| Crystal | Symmetry | Case | Method | Result | observed |
|---|---|---|---|---|---|
| Sc12InAl3 | P4/mmm | - | DFT (r2SCAN) | energy above the convex hull 31 meV/atom; energy of cohesion 4.13 eV atom⁻¹; electronic DOS g(EF) 0.72 per eV per atom; unrenormalised electronic heat capacity coefficient 27.0 mJ/(mol K²); ρ 3.43 g/cm^3 | - |
| LaMnAgSi2 | I-4m2 | - | DFT (r2SCAN) | energy above the convex hull 26 meV/atom; energy of cohesion 4.41 eV atom⁻¹; electronic DOS g(EF) 0.40 per eV per atom; unrenormalised electronic heat capacity coefficient 4.65 mJ/(mol K²); ρ 6.16 g/cm^3 | - |
| MnAg2Cs3Br9 | P-3m1, no. 164 | - | r²SCAN+U+rVV10 | energy above the convex hull 16 meV/atom; electronic DOS g(EF) 0.27 per eV per atom; unrenormalised electronic heat capacity coefficient 9.6 mJ/(mol K²); ρ 4.97 g/cm^3 | - |
| GaLiCo4Ge2 | P4/nmm, no. 129 | (2+2) SL | PBEsol+DMFT | Sommerfeld coefficient γ 18.992 mJ/(mol K²) | - |
| PtTiS3Te | P3m1, no. 156 | - | PBEsol+DMFT | Sommerfeld coefficient γ 4.806 mJ/(mol K²) | - |
| Mg2Ag6Ga3 | P-1 | - | DFT (r2SCAN) | energy above the convex hull 32 meV/atom; energy of cohesion 2.71 eV atom⁻¹; electronic DOS g(EF) 0.24 per eV per atom; unrenormalised electronic heat capacity coefficient 6.3 mJ/(mol K²); ρ 7.75 g/cm^3 | - |
| Sn3Sc2Y3 | P6_3/mcm, no. 193 | - | DFT (r2SCAN) | energy above the convex hull 0.0 meV/atom; energy of cohesion 4.61 eV atom⁻¹; electronic DOS g(EF) 0.49 per eV per atom; unrenormalised electronic heat capacity coefficient 9.36 mJ/(mol K²); ρ 5.63 g/cm^3; heat of formation with spin-orbit effects included -0.839 eV atom⁻¹ | - |
| GaY6Si2 | Immm, no. 71 | - | DFT (r2SCAN) | energy above the convex hull 31 meV/atom; energy of cohesion 4.71 eV atom⁻¹; electronic DOS g(EF) 0.64 per eV per atom; unrenormalised electronic heat capacity coefficient 13.59 mJ/(mol K²); ρ 4.72 g/cm^3 | - |
| Zn2Cu15La2 | R-3m, no. 166 | - | DFT (r2SCAN) | energy above the convex hull 32 meV/atom; energy of cohesion 3.75 eV atom⁻¹; electronic DOS g(EF) 0.53 per eV per atom; unrenormalised electronic heat capacity coefficient 23.6 mJ/(mol K²); ρ 8.35 g/cm^3 | - |
| La5Sn3O | P63/mcm | - | DFT (r2SCAN) | energy above the convex hull 42 meV/atom; energy of cohesion 4.98 eV atom⁻¹; electronic DOS g(EF) 0.47 per eV per atom; unrenormalised electronic heat capacity coefficient 9.99 mJ/(mol K²); ρ 6.72 g/cm^3; heat of formation with spin-orbit effects included -1.394 eV atom⁻¹ | - |
| SnTe | R3m | - | PET-OMAD-S (machine-learned potential) | min. optical phonon freq. at Γ (imag. as negative) 30.54 cm-1; average linear CTE at room temperature 15.70 10⁻⁶/K; Grüneisen parameter at room temperature 1.539; molar heat capacity at constant pressure and 300 K 50.28 J/(mol K); third-law entropy at 298.15 K 99.88 J/(mol K) | SnTe (Fm-3m): heat capacity = 12.422 cal/(mol K) (298 K), standard entropy = 98.7 J/(mol K) (298 K); SnTe (cubic, Fm-3m): linear thermal expansion coefficient = 21 10⁻⁶/K (270 K) |
| AuPt4Y | F-43m, no. 216 | - | DFT (r2SCAN) | energy above the convex hull 0.0 meV/atom; energy of cohesion 5.82 eV atom⁻¹; electronic DOS g(EF) 0.47 per eV per atom; unrenormalised electronic heat capacity coefficient 6.60 mJ/(mol K²); ρ 16.67 g/cm^3; heat of formation with spin-orbit effects included -0.753 eV atom⁻¹ | - |
| TiFe | Pm-3m | double counting: fixed, bands: r2scan, kelvin: 600 | r²SCAN+DMFT at 600 K with a fixed double counting, paramagnetic | DMFT gap in the paramagnetic phase 0.0 eV; mass enhancement m*/m from DFT+DMFT 1.15; electronic specific heat coefficient γ per formula unit from dynamical mean-field theory 0.9 mJ/(mol K²); largest long-lived local moment along one axis in paramagnetic DMFT 0.07 μ_B; largest equal-time local moment along one axis in DMFT 1.58 μ_B | TiFe (CsCl type, Pm-3m): band gap = 0 eV (a metal, no gap), Sommerfeld coefficient = 0.18 mJ/(mol K²) (annealed) |
| OsGaO4 | I4_1md, no. 109 | - | DFT (r2SCAN) | energy above the convex hull 4 meV/atom; energy of cohesion 5.22 eV atom⁻¹; electronic DOS g(EF) 0.03 per eV per atom; unrenormalised electronic heat capacity coefficient 0.42 mJ/(mol K²); ρ 8.61 g/cm^3; heat of formation with spin-orbit effects included -1.502 eV atom⁻¹ | - |
| Ho3TaO7 | C2221 | - | DFT (r2SCAN) | phonon contribution to the entropy (T = 50 K) 22 J/(mol K); phonon contribution to the entropy (T = 100 K) 70 J/(mol K); phonon contribution to the entropy (T = 200 K) 167 J/(mol K); phonon contribution to the entropy (T = 298 K) 245 J/(mol K); phonon contribution to the entropy (T = 600 K) 414 J/(mol K); phonon contribution to the entropy (T = 1000 K) 548 J/(mol K) | - |
| Al2In3Sr3 | Cmcm, no. 63 | - | DFT (r2SCAN) | energy above the convex hull 0.0 meV/atom; energy of cohesion 2.96 eV atom⁻¹; electronic DOS g(EF) 0.28 per eV per atom; unrenormalised electronic heat capacity coefficient 5.28 mJ/(mol K²); ρ 4.66 g/cm^3 | - |
| HfMg3Sc4 | P4/mmm, no. 123 | - | DFT (r2SCAN) | energy above the convex hull 17 meV/atom; energy of cohesion 3.47 eV atom⁻¹; electronic DOS g(EF) 0.81 per eV per atom; unrenormalised electronic heat capacity coefficient 15.28 mJ/(mol K²); ρ 3.82 g/cm^3; heat of formation with spin-orbit effects included -0.017 eV atom⁻¹ | - |
| PdNi | R-3m, no. 166 | - | PBEsol+DMFT | Sommerfeld coefficient γ 39.20 mJ/(mol K²) | - |
| zircon-type calcium chromate (CaCrO4) | - | - | PET-OMAD-S (machine-learned potential) | min. optical phonon freq. at Γ (imag. as negative) 56.46 cm-1; average linear CTE at room temperature 8.989 10⁻⁶/K; basal-plane linear expansion coefficient α⊥ at room temperature 5.065 10⁻⁶/K; αc at room temperature 16.84 10⁻⁶/K; Grüneisen parameter at room temperature 0.874; molar heat capacity at constant pressure and 300 K 111.48 J/(mol K) | linear thermal expansion coefficient = 20.6 10⁻⁶/K (powder, along c, 298 to 848 K, variable-temperature X-ray diffraction) |
| AuSn2 in which Co and Pb respectively replace 3 of 8 Au and 2 of 16 Sn atoms | - | - | DFT (r2SCAN) | volumetric change from elements to compound -2.51 %; enthalpy of formation from the elements -0.0655 eV/atom; energy above the convex hull of competing phases 0.0447 eV/atom | - |
| LiTi | P4/nmm, no. 129 | - | PBEsol+DMFT | Sommerfeld coefficient γ 5.330 mJ/(mol K²) | - |
| NiAl phase | - | - | DFT (r2SCAN) | volumetric change from elements to compound -11.20 %; enthalpy of formation from the elements -130.54 kJ/mol; energy above the convex hull of competing phases -11.00 kJ/mol | - |
| V6AlSb | Pm-3 | - | PBEsol+DMFT | Sommerfeld coefficient γ 55.280 mJ/(mol K²) | - |
| AuPtRuV | Pmmm, no. 47 | +1.5% biaxial strain parallel to (100) | PBEsol+DMFT | Sommerfeld coefficient γ 19.928 mJ/(mol K²) | - |